Calculated properties

- CaCu5-type Fe5Y: DFT-r2SCAN volume 15.0 Å³/atom [expt.: volume 13.90 Å³/atom (diffraction)]
- tetragonal CaKRb2F5 [P4/mmm]: DFT-r2SCAN volume 20.2 Å³/atom
- LiBaBi [P-6m2]: DFT-PBEsol volume 32.4 Å³/atom
- 3C-GaP: DFT-HSE06 volume 20.4 Å³/atom [expt.: volume 20.24 Å³/atom (diffraction)]
- monoclinic C16H9NO6 [Pc]: r2SCAN+rVV10 volume 9.8 Å³/atom
- Pb8SSe6Te [Cmmm]: DFT-r2SCAN volume 29.7 Å³/atom
- tetragonal W5V3 [P4/mmm]: DFT-PBEsol volume 14.6 Å³/atom
- tetragonal Ge2Si [I4_1/amd], +2% isotropic strain within the (110) plane: Tersoff (force field) volume 22.2 Å³/atom
- CdAlInO4 [Imma]: DFT-PBEsol volume 12.1 Å³/atom
- MgRhPd14 [Amm2]: DFT-r2SCAN volume 15.0 Å³/atom
- orthorhombic MnFr2Se2 [Ibam]: r2SCAN+rVV10 volume 37.1 Å³/atom
- tetragonal LaTlF4 [P4/mmm]: DFT-HSE06 volume 18.8 Å³/atom
- rhombohedral Co3MoSi4 [R3], +3% isotropic strain within the (10-10) plane: GFN1-xTB (tight binding) volume 13.3 Å³/atom
- BaCuScS3 [Cmcm]: DFT-r2SCAN volume 21.4 Å³/atom
- tetragonal La2YCBi [P4/mmm]: r2SCAN+rVV10 volume 26.7 Å³/atom
- CsRbAgBi [Ama2]: optB88-vdW volume 41.1 Å³/atom
- 1T-TaTe2 [P-3m1]: BEEF-vdW volume 28.7 Å³/atom [expt.: TaTe2 (C2/m): volume 26.32 Å³/atom (diffraction)]
- rhombohedral Ga2Al2PBi3 [R3m]: PET-MAD-S 1.6 (machine-learned potential) volume 29.3 Å³/atom
- tetragonal TaYAs [I4/mmm]: DFT-PBEsol volume 19.8 Å³/atom
- orthorhombic TiZrHfSi4SbSe [Amm2]: DFT-r2SCAN volume 17.5 Å³/atom
- rhombohedral Zn2PbMg2Te5 [R3m]: DFT-r2SCAN volume 33.8 Å³/atom
- orthorhombic Au5Mn [Pmmn], without spin polarization: DFT-r2SCAN volume 16.6 Å³/atom
- rhombohedral Ag3PtTa2 [R-3m]: DFT-r2SCAN volume 17.1 Å³/atom
- orthorhombic AmAl2EuO6 [Imm2]: DFT-r2SCAN volume 10.4 Å³/atom